Calculated properties

When Se2Cl (space group C2/m) is calculated with PET-MAD-S 1.6+D3(BJ) (machine-learned potential), the wavenumber of the lowest-lying optical phonon at the Brillouin zone centre (negative if imaginary) is 41.76 cm⁻¹. When tetragonal LaAg₅F₈ (space group I4̄m2) is calculated with r2SCAN, the largest component of the Pockels tensor is 0.47 pm/V, the maximum n³r is 2.84 pm/V and the maximum electro-optic figure of merit n³r/ε (ε along the field) is 0.26 pm/V. When hexagonal CaAg₂In (space group P6₃/mmc) is calculated with r2SCAN, the calcium 3d density of states at the Fermi energy per eV per calcium atom is 0.34, the silver 4d density of states at the Fermi energy per eV per silver atom is 0.037, the indium 5s density of states at the Fermi energy per eV per indium atom is 0.044 and the indium 5p density of states at the Fermi energy per eV per indium atom is 0.71. We ran r2SCAN+U on triclinic V₄O₅(PO₄)₂ (space group P1) and found that its effective density of states in the valence band at 300 K is 3.7e+20 cm⁻³, its spacing between the uppermost valence band and the next one of like spin is 0.10 eV and its separation of the valence-band edges of the two spin channels is 1.38 eV. We ran r2SCAN on FrBrCl (space group C2/m) (at 3 GPa) and found that its longest Cl–neighbour distance in the first coordination sphere is 2.771 Å and its ΔV/V is -17.16 %. We ran r2SCAN+rVV10 shifted to the HSE06 gap on monoclinic C₁₀H₁₂CdN₂O₈S₂ (space group P2₁/c) and found that its refractive index (589 nm, 13° from c) is 1.56, its nb(589 nm) is 1.81 and its 589 nm refractive index along an indicatrix axis inclined at 19° to a is 1.83. We ran r2SCAN with HSE06 band edges on V_O in orthorhombic Sb₂O₃ (space group Pccn) (Wyckoff position 4c at (0.25, 0.25, 0.52), growth conditions giving the defect its lowest formation energy) (remark: further charges may be stable) and found that its defect formation energy of the +2 charge state for EF at the valence band edge is -2.83 eV and its defect formation energy of the 0 charge state for EF at the valence band edge is 1.24 eV. We ran r2SCAN+rVV10 on Au3F8 (space group P21/c) (at 300 K) and found that its v_median of heat carriers along the axis of largest κ is 1.2 km/s and its median phonon scattering time for heat-carrying modes in the direction of best heat conduction is 8.4 ps. When tetragonal Hf₂TiRh (space group P4/mmm) is calculated with r2SCAN, the unscreened Drude plasma frequency ħω_p is 3.53 eV, the lowest of the three principal unscreened plasma energies is 3.13 eV, the lowest plasmon frequency is 12.37 eV, the plasmonic figure of merit −ε′/ε″ at 633 nm is 0.17, the total solar absorptance of an opaque surface is 43 % and the luminous transmittance of a 10 nm thick film is 23 %. When orthorhombic Ba₂Al₂Te₅ (space group Cmc2₁) is calculated with r2SCAN, the V/N is 37 A^3/atom. When monoclinic Mg₃AgIn₄ (space group C2/m) is calculated with r2SCAN, the E_f is 0.0 eV atom⁻¹. We ran r2SCAN+rVV10 shifted to the HSE06 gap on orthorhombic SrCu₂GeSe₄ (space group Pmn2₁) and found that its calculated onset–gap separation (E_onset − E_gap) is 0.13 eV, its E_onset (direct absorption, α = 10/μm) is 2.39 eV, its 589 nm absorption coefficient due to k-conserving transitions is 3.7 per μm and its ideal solar cell efficiency for a 0.5 μm thick absorber with direct absorption only is 24.5 %. We ran r2SCAN+DMFT at 600 K with a fixed double counting on orthorhombic Fe₂Ga (space group Pnma) and found that its DMFT magnetic-ion character of the band-edge states (lesser of the two edge values, 0 if there is no gap or a broad band defines it) is 0.00 % and its average long-lived magnetic moment of the Fe atoms from DMFT is 1.67 μ_B. When C22H14 (P-1) at ambient pressure is measured, the volume is 9.94 Å³/atom (200 K, diffraction). When triclinic C₂₂H₁₄ (space group P1̄) (under 0.5 GPa) is calculated with vdW-DF-C09 (remark: doubtful: it relaxed to a cell whose proportions differ from the given one's by over 8%), the V/N is 8 A^3/atom. When the (100) surface plane of tetragonal CuAuSn (space group I4/mmm) (6.1 Å thick) is calculated with r2SCAN+SOC, the specific surface energy is 0.9 J/m². When orthorhombic Ga₄N₂AsSb (space group Pmm2) is calculated with r2SCAN, the wavenumber of the lowest-lying optical phonon at the Brillouin zone centre (negative if imaginary) is -104.2 cm⁻¹. When Th4Fe4AlSi3 (space group P4mm) is calculated with r2SCAN, the V/N is 20 A^3/atom. When Y2ZrO5 (space group Pnma) is calculated with r2SCAN, the percent a-axis strain at 1% volumetric strain is 0.36, the Δb/b (%) per 1% ΔV/V is 0.24 and the percent expansion of the c axis for 1% volume expansion is 0.40. We ran r2SCAN on TaNiRuIr (space group Pmmm) and found that its tantalum 5d density of states at the Fermi energy per eV per tantalum atom is 0.17, its nickel 3d density of states at the Fermi energy per eV per nickel atom is 0.46, its ruthenium 4d density of states at the Fermi energy per eV per ruthenium atom is 0.79 and its iridium 5d density of states at the Fermi energy per eV per iridium atom is 0.59. When monoclinic Sr₂PdTeO₆ (space group C2/m) is calculated with HSE06, the calculated minimum direct band gap is 3.22 eV, the calculated Eg^SOC is 3.23 eV and the calculated direct gap Eg,dir with spin-orbit coupling included is 3.23 eV. We ran optPBE-vdW on orthorhombic Co₆GaAl₅ (space group Cmmm) (+1% equibiaxial strain in (001), other strain components zero) and found that its calculated band-gap energy is 0.0 eV. When CaSc(BO3)2 (space group R-3) is calculated with r2SCAN, the site-averaged O spin moment (incl. induced contributions) is 0.17 μ_B. We ran r2SCAN on tetragonal ZrTa₂W (space group P4/mmm) and found that its ε2^inter(0.5 eV) is 75, its ε2^inter(0.75 eV) is 47, its ε2^inter(1 eV) is 25, its ε2^inter(1.25 eV) is 21, its ε2^inter(1.5 eV) is 24 and its ε2^inter(2 eV) is 22. When Se vacancy in MgZnSe2 (space group Cm) (site 2a at 0.93 0 0.32) is calculated with r2SCAN+rVV10 with HSE06 band edges, the (2+/0) defect level above the top of the valence band is 1.62 eV, the (2+/0) defect level below the bottom of the conduction band is 1.37 eV, the (0/-) defect level above the top of the valence band is 2.72 eV, the (0/-) defect level below the bottom of the conduction band is 0.28 eV, the (-/2-) defect level above the top of the valence band is 2.77 eV and the (-/2-) defect level below the bottom of the conduction band is 0.23 eV.